First-principles data

r²SCAN+rVV10 with HSE06 band edges predicts that Cl on S's site in AsS2 (space group P21) (site 2a at 0.32 0.51 0.44) has an E(+/−) - E_VBM of 1.11 eV and an E_CBM - E(+/−) of 0.95 eV. r²SCAN gives WC on AlGaN2(10-10) an interface energy of 3.43 J/m². HSE06 gives a tellurium vacancy defect in orthorhombic ordered Hg₀.₂₅Zn₀.₇₅Te (space group Pmn2₁) (at (0, 0.16, 0.39), Wyckoff 2a) (remark: further charges may be stable) an E(2+/0) - E_VBM of 0.42 eV, an E_CBM - E(2+/0) of 1.23 eV, an E(0/2−) - E_VBM of 1.53 eV and an E_CBM - E(0/2−) of 0.11 eV. r²SCAN predicts that orthorhombic Ge1 Pd1 Y2 (space group Amm2) has a position of the reflectivity dip of 670 nm and a reflectivity at the bottom of the spectral dip of 45 %. r²SCAN gives trigonal B2 F2 O3 Pb1 (space group P31m) (evaluated at temperature T = 300 K) a frequency below which phonons contribute 50% of κL of 51 cm⁻¹ and a frequency below which phonons contribute 90% of κL of 531 cm⁻¹. r²SCAN predicts that tetragonal Ag1 Au4 Zn5 (space group P4/mmm) has an electron occupation of the 4d subshell per silver atom of 9.9, a band center ε_4d − EF of occupied Ag states of -5.43 eV, an electron occupation of the 5d subshell per gold atom of 9.8, a band center ε_5d − EF of occupied Au states of -5.15 eV, an electron occupation of the 3d subshell per zinc atom of 10 and a band center ε_3d − EF of occupied Zn states of -7.91 eV. r²SCAN predicts that an amorphous Zr₀.₈Hf₀.₂O₂ gate dielectric on Si (remark: a learned potential made the glass; this method failed its lab check) has a density of the dielectric of 6.106 g/cm^3 and an insulator ε∞ of 4.510. r²SCAN+rVV10 with HSE06 band edges predicts that the Mo(110)–ZnO(112̄0) interface has an n-type SBH of -0.451 eV. HSE06 predicts that Fe2O(PO4) (space group C2/c) has a theoretical lowest direct bandgap of 0.95 eV, a crystal density of 4.13 g/cm^3 and an energy relative to the most stable decomposition products of -6 meV atom⁻¹. When Fe2O(PO4) (Pnma) is measured, the density is 4.18 g/cm³ (single crystal, direct density measurement). HSE06 gives orthorhombic Pb1 Ti5 (space group Cmmm) an average DOS within approximately ±0.2 eV of the Fermi level of 0.652 states/eV per atom. PBEsol predicts that tetragonal Ag1 Cu5 (space group P4/mmm) (at a pressure of 10 GPa) (remark: without LO-TO splitting) has a highest Γ-point phonon frequency of 282 cm⁻¹. r²SCAN+U+rVV10 predicts that rhombohedral Cl6 Mn1 Sr1 Tl2 (space group R3̄) has an E_above_hull of 46 meV atom⁻¹, a crystal density of 4.45 g/cm^3 and a formation enthalpy with spin-orbit coupling of -1.749 eV/atom. r²SCAN gives orthorhombic Ca3 Mg8 Zn3 (space group Immm) a theoretical band gap Eg of 0.0 eV. r²SCAN predicts that trigonal Ge4 In2 Sr3 Zn2 (space group P3̄m1) has an atomic volume of 25 Å^3/atom. r²SCAN predicts that triclinic Ag1 O4 Te1 (space group P1̄) has a nearest-neighbour Te–O distance of 1.88 angstrom and a nearest-neighbour Ag–O distance of 2.08 angstrom. r²SCAN predicts that monoclinic Cl1 O4 Se1 Y1 (space group C2/m) has a hole mass parallel to the c-axis of 0.52 mₑ. r²SCAN+U predicts that monoclinic Co1 O4 Te1 (space group P2₁/c) has a 11 component of the elastic stiffness tensor in Voigt notation of 234 GPa, a 12 component of the elastic stiffness tensor in Voigt notation of 104 GPa, a 13 component of the elastic stiffness tensor in Voigt notation of 119 GPa, a 22 component of the elastic stiffness tensor in Voigt notation of 206 GPa, a 23 component of the elastic stiffness tensor in Voigt notation of 126 GPa and a 33 component of the elastic stiffness tensor in Voigt notation of 342 GPa. r²SCAN+U predicts that Zr2MoO6 (space group P-1) (at 300 K) has a phonon thermal conductivity of 18 W m-1 K-1, a lattice thermal conductivity without isotope scattering of 18 W m-1 K-1, a phonon thermal conductivity for a grain size of 100 nm of 11 W m-1 K-1, a lattice thermal diffusivity of 6.4 mm²/s, an isochoric heat capacity Cv of 2.75 MJ/(m³ K) and a heat-capacity-weighted anharmonic linewidth-to-frequency ratio in percent of 1.4. r²SCAN predicts that a tetragonal Cr8 Rh1(301) slab (space group I4/mmm) has a work function φ of 4.7 eV. r²SCAN+rVV10 gives hexagonal H1 Se1 Y1 (space group P6̄m2) an incompressibility of 90 GPa. SevenNet-l3i5 (machine-learned potential) predicts that AgInTe2 (space group Pca21) has a VRH shear modulus G of 9.48 GPa, a Hill-averaged Young's modulus of 25.99 GPa, a maximum zone-centre vibrational frequency of the computational cell of 180.8 cm⁻¹, a total-energy difference E − E(ordered Pna21) of 48.14 meV atom⁻¹, a Hill-averaged Poisson ratio of 0.371 and a speed of sound (longitudinal, polycrystalline) of 2.857 km/s. Experiment gives AgInTe2 (I-42d) a longitudinal speed of sound of 3.125 km/s (polycrystal, 295 K, ultrasonic pulse-echo). r²SCAN+rVV10 predicts that monoclinic Ge1 Sc4 Te4 (space group C2/m) (evaluated at temperature T = 300 K) has a frequency below which phonons contribute 50% of κL of 44 cm⁻¹ and a frequency below which phonons contribute 90% of κL of 102 cm⁻¹. r²SCAN+rVV10 predicts that monoclinic KHC₅O₄S₂ (space group P2₁/c) has a conduction-band effective mass of 3.80 mₑ. SOGGA predicts that a neutral P vacancy (site 3 of 3) in In6P5As (space group Pmm2) (24-atom cell, from the pure elements) (remark: doubtful: it includes the strain energy of another functional's geometry) has an E_f of 2.4 eV. r²SCAN+rVV10 gives a random mixed crystal of AgInTe₁.₈Se₀.₂ (space group I4̄2d) a ΔEf of -0.3 eV/atom. r²SCAN predicts that CaMg10Ag2 (space group Fmmm) has a ratio of absorption cross-section to particle volume for a small sphere suspended in water at wavelengths of 400 to 700 nm of 12 μm²/μm³ and a ratio of absorption cross-section to particle volume for a small sphere suspended in water at wavelengths of 700 to 1350 nm of 2.6 μm²/μm³. r²SCAN+rVV10 gives hexagonal Ag1 Au1 Sb2 Sr2 (space group P6̄m2) a total solar absorptance of an opaque surface of 57 %, a luminous transmittance of a 10 nm thick film of 17 %, a spectral extent of optical hyperbolicity of 0.00 eV and an average interband ε₂ between 800 and 2500 nm of 5.3. HSE06 predicts that Sr3Te2S (space group P-3m1) has a clamped-ion dielectric permittivity ε(∞) of 5.03, a refraction index of 2.24, a birefringence magnitude of 0.014, an electronic zero-frequency reflectivity R(0) of 0.147 and an electronic polarizability of 27.5 Å³ per formula unit. r²SCAN gives orthorhombic B1 Ga1 O4 Sn1 (space group Pnma) a B/G of 1.64, a speed of sound (longitudinal) of 5.59 km/s, a shear sound velocity of 3.24 km/s, an average acoustic velocity of 3.60 km/s, a Debye temperature (ΘD) of 467 K and a κ_min of 1.3 W m-1 K-1. r²SCAN gives Ti3PtC (space group Cmcm) a 450 nm reflectance of 43 %, a 550 nm reflectance of 52 %, a 633 nm reflectance of 56 % and a 650 nm reflectance of 55 %. r²SCAN+U gives monoclinic Cs1 Mn1 O8 P2 (space group C2/m) an electron occupation of the 5p subshell per cesium atom of 6.0, a normalized first moment of the occupied Cs 5p projected density of states about the VBM of -5.36 eV, an electron occupation of the 3d subshell per manganese atom of 4.7, a normalized first moment of the occupied Mn 3d projected density of states about the VBM of -4.17 eV, an electron occupation of the 3p subshell per phosphorus atom of 1.0 and a normalized first moment of the occupied P 3p projected density of states about the VBM of -4.86 eV. r²SCAN gives tetragonal Li1 Ru2 Sc3 (space group P4/mmm) an electron occupation of the 3d subshell per scandium atom of 1.8, a band center ε_3d − EF of occupied Sc states of -1.74 eV, an electron occupation of the 4d subshell per ruthenium atom of 7.6 and a band center ε_4d − EF of occupied Ru states of -1.97 eV.